Task: estimate the HSE06@PBE result for BN in No. 216 (under biaxial strain of -2% in the (111) plane).
Answer: computed minimum direct energy gap 10.19 eV
When BN (hexagonal (layered), P63/mmc) is measured, the smallest direct gap is 6.42 eV (film, 300 K, photocurrent excitation spectroscopy).

Task: estimate the HSE06@PBE result for BaHI in No. 129 (at the lattice parameters of BaFI).
Answer: computed minimum direct energy gap 3.435 eV

Task: estimate the DFT (PBEsol) result for AlWN2 in No. 156.
Answer: lowest q = 0 optical phonon frequency ν_opt (minus sign if imaginary) 172.3 1/cm

Task: estimate the HSE06 hybrid DFT result for Cs2O2 in No. 71.
Answer: static k value 8